Computed values

Formula & Symmetry & System & Method & Remark & Result & experimental value \\
\hline
BrCl2Li2Rb & Immm & - & r²SCAN & - & average electron effective mass 0.41 m₀ & - \\
Co$_{6}$LiZnGa$_{4}$ & I4/mmm & (100) biaxial strain, ε = +1% & HSE06 & - & calculated band gap E$_{g}$ 0.00 eV & - \\
Na$_{3}$LaHo$_{2}$Se$_{6}$ & C2/m & - & r2SCAN+rVV10 & - & volume 25.9 Å^3/atom & - \\
TiTaSi4 & F222 & - & r²SCAN & - & DOS near E$_{F}$ (about ±0.2 eV) 0.246 states/eV per atom; orientationally averaged unscreened plasma frequency 4.350 eV; direction-averaged ρλ 20.44 10⁻¹⁶ Ω m² & - \\
ordered SrTe$_{0.5}$Se$_{0.5}$ & R$\bar{3}$m & - & r2SCAN+rVV10 & - & convex hull distance ΔE$_{hull}$ 17 meV atom⁻¹; cohesive energy 4.47 eV atom⁻¹; ρ 4.72 g/cm3; energy of formation including the spin-orbit interaction -2.192 eV atom⁻¹ & - \\
ZnO$_{2}$ & Pa$\bar{3}$ & - & r2SCANh & - & static ε$_{r}$ 9.5 & - \\
Pt$_{8}$CuAg$_{13}$Au$_{2}$ & Cm & - & r²SCAN & - & magnetic moment per atom 0.00 μB/atom & - \\
scheelite-type DyVO$_{4}$ & - & - & HSE06 & 4f levels left out & calculated E$_{g}$ (direct) 4.36 eV & DyVO4 (I41/amd): band gap = 3.72 eV (powder, diffuse reflectance) \\
Mg$_{2}$PdSn & Pmmn & - & r²SCAN & - & N(E$_{F}$) 0.23 per eV per atom & - \\
K$_{2}$Y$_{2}$TeS$_{6}$ & C2/m & - & r2SCAN+rVV10 & - & convex hull distance ΔE$_{hull}$ 29 meV atom⁻¹; cohesive energy 4.44 eV atom⁻¹; ρ 3.18 g/cm3; energy of formation including the spin-orbit interaction -1.571 eV atom⁻¹ & - \\
Ti$_{2}$NiPdCu$_{2}$Al$_{2}$ & P$\bar{4}$m2 & - & r²SCAN & - & real permittivity ε′ at 633 nm 3.7; ε$_{2}$ at 633 nm 15 & - \\
Mg3(AsO4)2 & Cmce & - & r²SCAN & - & EFG V$_{zz}$ (As) 5.31 ×10²¹ V/m²; electric field gradient asymmetry η at the arsenic nucleus 0.06; absolute value of eQV_zz/h at the arsenic nucleus 40.0 MHz; highest NQR transition frequency for As 20.0 MHz & - \\
La$_{2}$OS$_{2}$ & Pnma & at a temperature of 300 K & r²SCAN & - & lattice contribution to the thermal conductivity 3.1 W/(m·K); isotopically pure lattice thermal conductivity 3.1 W/(m·K); κ$_{lat}$ (grain size 100 nm) 2.1 W/(m·K); phonon thermal diffusivity 1.9 mm²/s; constant-volume volumetric heat capacity ρc_v 1.62 MJ/(m³ K); heat-capacity-weighted anharmonic linewidth-to-frequency ratio in percent 2.0 & - \\
X2-Y2SiO5 & C2/c & electrons & r2SCAN + spin-orbit coupling & - & 300 K Seebeck coefficient when doped to 1e+18 carriers per cubic centimeter -430 μV K⁻¹; 300 K Seebeck coefficient when doped to 1e+19 carriers per cubic centimeter -237 μV K⁻¹; 300 K Seebeck coefficient when doped to 1e+20 carriers per cubic centimeter -82 μV K⁻¹; 300 K Seebeck coefficient when doped to 1e+21 carriers per cubic centimeter -19 μV K⁻¹ & - \\
WO(P$_{2}$O$_{7}$) & Pnma & - & r2SCAN+rVV10 shifted to the HSE06 gap & - & real part of the refractive index for E ∥ a at 589 nm 1.90; refractive index n$_{b}$ at 589 nm 1.90; refractive index along the c axis at 589 nm 1.83 & - \\
Al$_{9}$Si$_{2}$O$_{16}$(BO$_{3}$) & Cm & - & r²SCAN & - & shortest B–O distance 1.36 Å; shortest Si–O distance 1.58 Å; shortest Al–O distance 1.72 Å & - \\
ZrSi$_{2}$ & Cmcm & - & LAK & - & calculated band gap E$_{g}$ 0.00 eV & band gap = 0 eV (metallic, no gap) \\
Cd3ZnTe4 & P-43m & Cd 3d5/2 core level & HSE06 & - & BE relative to the VBM 402.17 eV & - \\
Nd2Se6SmTl3 & C2/m & - & r2SCAN+rVV10 & - & volume 30.1 Å^3/atom & - \\
cubic GaP(100)/ilmenite-type CaSnO$_{3}$(10$\bar{1}$4), lattice match 2 & - & - & r2SCAN+rVV10 with HSE06 band edges & - & VBO (GaP − CaSnO$_{3}$) 3.30 eV; CBO (GaP − CaSnO$_{3}$) 0.708 eV & - \\
ordered Sc$_{0.5}$Al$_{0.5}$N & - & (001)-cut slab, film thickness ~8 Å, {100}-oriented with respect to the parent cubic axes & HSE06 & - & calculated minimum direct band gap 1.913 eV & - \\
LaNi2Ga2 & I4/mmm & - & MACE-MPA-0 (machine-learned potential) & without LO-TO splitting & highest-frequency Γ mode without LO–TO splitting 195 cm-1 & - \\
TiCoRhAl & F$\bar{4}$3m & - & r2SCAN + spin-orbit coupling & - & rhodium orbital moment m$_{orb}$ for S ∥ a 0.003 μ_B & - \\
MnFeO$_{4}$ & P2/c & - & r2SCAN+U & - & average atomic basin volume of manganese from Bader analysis 6.7 Å³; average atomic basin volume of iron from Bader analysis 6.9 Å³; average atomic basin volume of oxygen from Bader analysis 10.9 Å³ & - \\